orthorhombic ZrVP in Pnma, orthorhombic
functional: r²SCAN
a-axis resistivity at 300 K: 40 μΩ cm
electrical resistivity along the b axis at 300 K: 49 μΩ cm
resistivity ρ$_{c}$ at T = 300 K: 40 μΩ cm

tetragonal LaMg$_{8}$Zn$_{4}$ in I4/mmm, tetragonal
functional: r²SCAN
a-axis resistivity at 300 K: 20 μΩ cm
resistivity ρ$_{c}$ at T = 300 K: 9.0 μΩ cm

orthorhombic GdAl in Pbcm, orthorhombic
functional: PBEsol
a-axis resistivity at 300 K: 290 μΩ cm
electrical resistivity along the b axis at 300 K: 130 μΩ cm
resistivity ρ$_{c}$ at T = 300 K: 63 μΩ cm

ZrFe6Ge6 in P6/mmm
functional: PBEsol
a-axis resistivity at 300 K: 150 μΩ cm
resistivity ρ$_{c}$ at T = 300 K: 120 μΩ cm

rhombohedral Sn$_{4}$As$_{3}$ in R$\bar{3}$m, rhombohedral
functional: PBEsol + spin-orbit coupling
a-axis resistivity at 300 K: 15 μΩ cm
resistivity ρ$_{c}$ at T = 300 K: 34 μΩ cm
experiment: resistivity = 34 μΩ cm (single crystal, in the basal plane, 300 K, four-probe)